1. Ti2O3(C2O4) (P-1): r²SCAN ε∞ 4.58
2. PbTiO2Te (I4mm): MACE-MPA-0 (machine-learned potential) (remark: doubtful: it relaxed to a cell whose proportions differ from the given one's by over 8%) E_form -1.63 eV atom⁻¹
3. YTh2Mg3 (P-3m1): r²SCAN average volume per atom 28.1 Å³/atom
4. HfVO4 (P-4m2): r²SCAN largest local magnetic moment (spin contribution) 1.100 μB
5. CuZn2ScSe4 (I-42m): PBE mh* (harmonic average over directions) 0.967 m_0
6. wurtzite CdSe (P63mc): PBE average volume per atom 29.7 Å³/atom [measured: volume 28.05 Å³/atom (diffraction)]
7. gamma-molybdenum monocarbide: isotropic Eliashberg theory in PBEsol isotropic Migdal–Eliashberg critical temperature 0.0 K [measured: MoC (α, B1, Fm-3m): superconducting temperature 14.3 K (composition approximate)]
8. LiCo2F8 (P-1): r²SCAN+U maximum local moment m_max 2.96 μB, volume magnetization μ0M 0.00 T, energy gain of the FM state over the most stable alternative spin configuration -28 meV per magnetic atom